C2Si3Ge5 (space group R3m); DFT-HSE06; E_form 0.49 eV atom⁻¹
Mg2PbSnTe4 (space group P2/m); DFT-r2SCAN; E_form -0.66 eV atom⁻¹
chalcopyrite CuGaTe2 (space group I-42d, No. 122); DFT-HSE06; E_form -0.43 eV atom⁻¹; vs experimental value: formation enthalpy = -168.2 kJ/mol
Tb2CoGa8 (space group P4/mmm, No. 123); DFT-r2SCAN; E_form -0.50 eV atom⁻¹
Li2Cu8Mg2As4S13 (space group I222); DFT-r2SCAN; E_form -0.58 eV atom⁻¹
Ba3Ag3In (space group Cmcm, No. 63); DFT-r2SCAN; E_form -0.34 eV atom⁻¹
Ba2TcSe4 (space group I4/mmm); DFT-PBEsol; E_form -1.16 eV atom⁻¹
orthorhombic SiS2; DFT-HSE06; E_form -0.76 eV atom⁻¹; vs experimental value: formation enthalpy = -250 kJ/mol (298 K, thermochemical tables)
Zr2CrFe3 (space group R-3m, No. 166); DFT-r2SCAN (remark: not the ground state; doubtful); E_form -0.04 eV atom⁻¹
HfZr2 (space group P6/mmm, No. 191); DFT-r2SCAN; E_form -0.03 eV atom⁻¹
Ag2MoO4 (space group Fd-3m); vdW-DF3-opt2; E_form -1.26 eV atom⁻¹; vs experimental value: formation enthalpy = -200.4 kcal/mol
C18H16Se2 (space group P2_1/c, No. 14); DFT-r2SCAN (remark: doubtful: it includes the strain energy of another functional's geometry); E_form -0.06 eV atom⁻¹
NH4Te2·NH3 (space group P1, No. 1); r2SCAN+rVV10; E_form -0.28 eV atom⁻¹
CdZnSSe (space group P2/m, No. 10); DFT-r2SCAN; E_form -0.59 eV atom⁻¹
Ge2SeTe (space group Pmn2_1, No. 31); DFT (LDA) (remark: doubtful: it includes the strain energy of another functional's geometry); E_form -0.09 eV atom⁻¹
Ac2O2S (space group P-3m1); DFT-r2SCAN; E_form -3.41 eV atom⁻¹
Ti2Au5As2 (space group I4/mmm, No. 139); r2SCAN+rVV10; E_form -0.26 eV atom⁻¹
NaTlTcCl6 (space group P-31c, No. 163); r2SCAN+rVV10; E_form -1.34 eV atom⁻¹
MgYLuNi9 (space group R3m, No. 160); optB88-vdW (remark: doubtful: it includes the strain energy of another functional's geometry); E_form -0.41 eV atom⁻¹
TiVN2 (space group R-3m); RPA@r2SCAN; E_form -1.42 eV atom⁻¹
CoPdO4 (space group Imm2, No. 44); r2SCAN+U; E_form -0.67 eV atom⁻¹
Na2Be2AsP (space group C2/m, No. 12); DFT-r2SCAN; E_form -0.56 eV atom⁻¹
K2PaF7 (space group C2/c, No. 15); r2SCAN+rVV10; E_form -3.80 eV atom⁻¹
Mg2GeO4 (space group Fddd); r2SCAN+D3(BJ); E_form -2.48 eV atom⁻¹